First-principles data

## Sr2PdSb2 (space group C2/m)
r²SCAN+rVV10 results
cell volume per atom: 29 Å³ per atom

## MnPt7 (space group I4/mmm), +1% uniaxial deformation along [110]
PET-OMat-S (machine-learned potential) results
cell volume per atom: 15 Å³ per atom

## C19H15NO5 (space group P-1)
r²SCAN+rVV10 results
cell volume per atom: 9 Å³ per atom

## Sr2Rh2Cd (space group Immm)
DFT-r2SCAN results
cell volume per atom: 24 Å³ per atom

## LuB2C2 (space group I4/mcm)
OFR2 results
cell volume per atom: 10 Å³ per atom
experimental value: LuB2C2 (P4/mbm): volume 9.76 Å³/atom (diffraction)

## CdSiSb2 (space group I-42d)
r²SCAN+rVV10 results
cell volume per atom: 30 Å³ per atom

## Ta3NbW2Ag2 (space group Pmm2), under 3 GPa pressure
MACE-MPA-0 (machine-learned potential) results
cell volume per atom: 17 Å³ per atom

## m-lanthanum niobate
DFT-HSE06 results
remark: doubtful: the cell's symmetry or starting geometry may have kept it from a lower structure
cell volume per atom: 14 Å³ per atom
experimental value: volume 13.85 Å³/atom (diffraction)

## magnesium aluminum oxide spinel (space group Fd-3m), +1.5% uniaxial deformation along [111]
MACE-MPA-0 (machine-learned potential) results
cell volume per atom: 10 Å³ per atom
experimental value: unstrained MgAl2O4 (Fd-3m): volume 9.42 Å³/atom (diffraction)

## HfZrCdC (space group Amm2), (1,1) superlattice
DFT-PBEsol results
cell volume per atom: 17 Å³ per atom

## Ag2Bi2O3 (space group P2_1/c)
r²SCAN+rVV10 results
cell volume per atom: 18 Å³ per atom

## Ni12Sn3As (space group P4/mmm)
DFT-r2SCAN results
cell volume per atom: 12 Å³ per atom

## CaLaIrCu (space group Amm2)
DFT-r2SCAN results
cell volume per atom: 24 Å³ per atom

## Pa2NiBi4 (space group P-4m2)
r²SCAN+rVV10 results
cell volume per atom: 26 Å³ per atom

## YCuOS (space group P4/nmm)
DFT-HSE06 results
cell volume per atom: 15 Å³ per atom

## K2NaMnBr5 (space group Cmc2_1)
r²SCAN+U+rVV10 results
cell volume per atom: 30 Å³ per atom

## GdNi2Ga (space group Pmma)
DFT-r2SCAN results
cell volume per atom: 16 Å³ per atom

## ScZrPt2 (space group Cmcm)
DFT-r2SCAN results
cell volume per atom: 18 Å³ per atom

## ZnAlBSe4 (space group I-4)
LDA+U results
cell volume per atom: 21 Å³ per atom

## Pt5CdSi (space group P4/mmm)
optB88-vdW results
cell volume per atom: 16 Å³ per atom

## Mg2Pd3In (space group P-3m1)
DFT-r2SCAN results
cell volume per atom: 16 Å³ per atom

## indium niobate (InNbO4) (space group P2_12_12)
r²SCAN+rVV10 results
cell volume per atom: 12 Å³ per atom
experimental value: InNbO4 (P2/c): volume 11.96 Å³/atom (diffraction)

## Ti3NiPd2Ge3 (space group Amm2), +4.5% uniaxial strain along [100]
DFT-PBEsol results
cell volume per atom: 15 Å³ per atom

## EuCuScS3 (space group Cmcm)
DFT-r2SCAN results
cell volume per atom: 20 Å³ per atom

## BAs1−xNx (x = 0.077) (space group F-43m), substitutionally disordered alloy
DFT-r2SCAN results
cell volume per atom: 13 Å³ per atom

## Sr3Y2Ag2O5Se2 (space group I4/mmm)
DFT-PBEsol results
cell volume per atom: 18 Å³ per atom

## ordered Sn0.4Si0.2Ge0.4 (space group R3m), (0001) in-plane biaxial strain of +1.2%
SevenNet-0 (machine-learned potential) results
cell volume per atom: 28 Å³ per atom

## NiCo2SnO6 (space group C2/m)
r²SCAN+U+rVV10 results
cell volume per atom: 11 Å³ per atom

## L12 LaTl3 (space group Pm-3m)
DFT-r2SCAN results
cell volume per atom: 29 Å³ per atom

## Al2Y3 (space group P4/mmm), under 6 GPa pressure
DFT-r2SCAN results
cell volume per atom: 23 Å³ per atom

## Mg2Sc2MoWO8 (space group C2/m), +1.5% uniaxial deformation along [010]
LC-ωPBE results
remark: not the ground state
cell volume per atom: 12 Å³ per atom

## Mg3NiO4 (space group I4/mmm)
r²SCAN+U+rVV10 results
cell volume per atom: 9 Å³ per atom